Reported measurements

Task: give the experimental result for ZrMo2 (Fd-3m, Z = 8).
Answer: unit-cell volume 435.5 Å³

Q: What unit-cell volume has been measured for Cd3H2CSeO8 (Pnma, 60 atoms per cell, diffraction)?
A: 715.2 Å³.

Q: What unit-cell volume has been measured for V5Si3 (T1, tetragonal, I4/mcm, Z = 4)?
A: 422.2 Å³.

Q: What unit-cell volume has been measured for YNiC2 (Amm2, Z = 2, single crystal, 320 K, single-crystal X-ray diffraction)?
A: 97.12 Å³.

Q: What unit-cell volume has been measured for LaMn2Si2 (I4/mmm, Z = 2, diffraction)?
A: 180.3 Å³.

Task: give the experimental result for NdTl (CsCl type, Pm-3m, 2 atoms per cell, 298 K).
Answer: unit-cell volume 56.98 Å³

Q: What unit-cell volume has been measured for CuAl2 (θ, tetragonal, I4/mcm, Z = 4)?
A: 179.4 Å³.

Q: What unit-cell volume has been measured for HgO (Imm2, 4 atoms per cell, diffraction)?
A: 64.51 Å³.

Q: What unit-cell volume has been measured for RbSmMo2O8 (Pbcn, Z = 4, 300 K, diffraction)?
A: 790.2 Å³.

Q: What unit-cell volume has been measured for GaPt2 (Pmma, Z = 8, diffraction)?
A: 353.9 Å³.

Task: give the experimental result for Be2Mo (C14, P63/mmc, Z = 4).
Answer: unit-cell volume 124.7 Å³

Task: give the experimental result for U2AlCu3 (MgZn2 type, P63/mmc, 12 atoms per cell).
Answer: unit-cell volume 184.6 Å³

Q: What unit-cell volume has been measured for Yb2CdSb2 (Cmc21, Z = 4, 120 K, diffraction)?
A: 577.4 Å³.

Q: What unit-cell volume has been measured for GdH9C5N2O8 (C2221, 100 atoms per cell, 296 K, diffraction)?
A: 1056 Å³.

Q: What unit-cell volume has been measured for Tl(CuSe)2 (I4/mmm, Z = 2, 300 K, powder X-ray diffraction)?
A: 208.9 Å³.

Task: give the experimental result for Li2MgTl (Fm-3m, 16 atoms per cell, diffraction).
Answer: unit-cell volume 313.9 Å³

Q: What unit-cell volume has been measured for Na2Pr4Cl9O2 (P21/m, Z = 2, diffraction)?
A: 828 Å³.

Q: What unit-cell volume has been measured for CuS (covellite, P63/mmc, Z = 6)?
A: 202.3 Å³.

Task: give the experimental result for MgH8C3N2O6 (P212121, Z = 4, 292 K, diffraction).
Answer: unit-cell volume 807.6 Å³

Q: What unit-cell volume has been measured for CeB2Ir2C (I4/mmm, 12 atoms per cell)?
A: 153.4 Å³.

Q: What unit-cell volume has been measured for ThSi (Pnma, 8 atoms per cell, diffraction)?
A: 192.6 Å³.

Q: What unit-cell volume has been measured for Mn3RhN (Pm-3m, 5 atoms per cell, diffraction)?
A: 60.97 Å³.

Task: give the experimental result for Li3Bi (Fe3Si type, Fm-3m, 16 atoms per cell).
Answer: unit-cell volume 303.7 Å³

Task: give the experimental result for H8C6NClO2 (P-1, 36 atoms per cell, 200 K, diffraction).
Answer: unit-cell volume 348 Å³